DFT results

LiAlSi [F-43m] / HSE06 / theoretical smallest direct gap 2.307 eV
Mg3V2O5 [R3m] / r2SCAN+U / ρ_calc 4.40 g cm⁻³
YPoSe [Immm, no. 71] / r2SCAN+rVV10 / V/N 29 Å³/atom
InGe2SbO8 [C2/c, no. 15] / an optimally tuned hybrid (PBE-based, with a spin-orbit correction) / theoretical Eg^dir − Eg (optimally tuned hybrid) 0.01 eV
MgPbO2 [P4mm, no. 99], point defect V_{Mg}[0] (site 3 of 3), 24-atom cell / rev-vdW-DF2 / mean outward displacement of first-shell atoms from the defect site 0.025 angstrom
GdAuSn [P63mc, no. 186] / PBE / max. atomic moment 6.96 μB / magnetization 0.00 T / magnitude of the spin polarization at the Fermi level 0.0 % / energy by which FM order is favored over the best competing order -1 meV per magnetic atom
La2PdPtBi2 [R3m] / HSE06 with spin-orbit coupling / theoretical E_gap 0.0 eV
w-boron nitride, -3.6% biaxial strain in the (10-10) plane, other dimensions held / PBEsol / theoretical smallest direct gap 7.875 eV [expt.: BN (hexagonal (h-BN), P63/mmc): smallest direct gap 6.4 eV (film, 300 K, photocurrent spectroscopy)]
La2NiPd5 [P4/mmm, no. 123] / linear response in PBEsol / total EPC strength 0.15
PbYb2Cl6 [P21/m, no. 11] / r2SCAN / V/N 29 Å³/atom
CoVS2 [P3m1] / r2SCAN / ρ_calc 4.28 g cm⁻³ / energy above the lowest-energy combination of other phases 109 meV/atom / cohesive energy 4.65 eV per atom
SrTl4 [I4/mmm] / r2SCAN / theoretical E_gap 0.0 eV
antiperovskite Ni3CdN / PET-OMat-S (machine-learned potential) / G_VRH 64.89 GPa / polycrystalline Young's modulus (Hill) 174.1 GPa / elastic constant C11 289.7 GPa / elastic constant C12 129.8 GPa / elastic constant C44 56.41 GPa / Poisson's ratio (Hill) 0.342
zinc-blende aluminium phosphide, +1% biaxial strain in the (001) plane / PET-MAD-S 1.6 (machine-learned potential) / V/N 21 Å³/atom
ThGaAl [P-6m2, no. 187] / r2SCAN / bulk modulus B0 97 GPa
CrMoO3 [R-3, no. 148] / HSE06 / net magnetization 0.0 Bohr magnetons per atom
B1 scandium monoselenide / PBEsol / length of lattice vector a 5.396 angstrom / ρ_calc 5.240 g cm⁻³ / nearest-neighbor distance averaged over all atoms 2.698 angstrom [expt.: a = 5.398 Å (NaCl type, 298 K)]
rock-salt scandium mononitride / PBE / ρ_calc 4.247 g cm⁻³ / nearest-neighbor distance averaged over all atoms 2.259 angstrom / average distance d_avg from Sc to the 6 nearest atoms 2.259 angstrom [expt.: density 4.2 g/cm³]
PtBeSi3 [Cm, no. 8] / r2SCAN / net magnetization 0.0 Bohr magnetons per atom
RbTaO3 (rubidium tantalate) [Amm2, no. 38] / PBEsol / V/N 13 Å³/atom [expt.: RbTaO3 (C2/m): volume 16.53 Å³/atom (diffraction)]
PbBeSiO4 [P63, no. 173] / PBE / V/N 13 Å³/atom
Na2CoTe2F [P-3m1, no. 164] / r2SCAN+rVV10 / spin polarization of the current (negative for minority spin) 0.0 % / RMS Fermi velocity vF,rms 2.15 10⁵ m/s / smallest principal plasma frequency 0.02 eV / ρ × λ 96.1 10⁻¹⁶ Ω m² / (ρλ)_min (best transport axis) 64.1 10⁻¹⁶ Ω m² / maximum plasma frequency over all directions 1.33 eV
CaBe2CS [P3m1, no. 156], point defect P_{S}, under +1.2% of biaxial strain in the (0001) plane (on the ordered crystal's own axes), 1 in 6 / PBE / theoretical widest band gap in the vicinity of the Fermi level 1.161 eV / theoretical HOMO-LUMO energy gap ΔEHL 0.000 eV
cubic cadmium(II) fluoride / GW (G0W0 from PBE) / theoretical E_gap 5.4 eV [expt.: band gap 8.0 eV (approximate)]
(0 0 1) CsYNi4As4 surface [P4/mmm, no. 123], another cut, no spin / r2SCAN / γ_surf 0.6 J m⁻²
ordered Sn0.5Ge0.25Si0.25 [P-4m2, no. 115], +2% uniaxial strain along [001] / LDA / strain energy 2.570 meV/atom / uniaxial tensile stress (negative in compression) 1.578 GPa
Na4FeI6F [F-43m] / r2SCAN+U / max. atomic moment 3.94 μB / magnetization 0.00 T / energy by which FM order is favored over the best competing order -10 meV per magnetic atom
SrCd2In2 [I4/mmm, no. 139], wavelength: 300, thickness: 10 / PBEsol / minimum ħω_p over polarizations 5.24 eV / reflectivity at 300 nm 67 % / Q_LSP (−ε′/ε″) at 300 nm 1.23 / CIE L* 82 / color coordinate a* 2 / CIELAB b* -5
Ce3Ni2Si2N3 [I4/mmm, no. 139] / r2SCAN / max. atomic moment 0.73 μB / magnetization 0.00 T / magnitude of the spin polarization at the Fermi level 0.0 % / energy by which FM order is favored over the best competing order -16 meV per magnetic atom
MgCuSn2H6 [Amm2, no. 38] / r2SCAN / electronic DOS in a window of about ±0.2 eV centered on the Fermi energy 0.122 states/eV per atom
NiAs-type SnCu, at 4 GPa / SevenNet-l3i5 (machine-learned potential) / V/N 18 Å³/atom [expt.: SnCu (P63/mmc) at ambient pressure: volume 19.33 Å³/atom (diffraction)]
wurtzite CdS [P63mc] / PBE / theoretical smallest direct gap 1.204 eV [expt.: band gap 2.4 eV (greenockite)]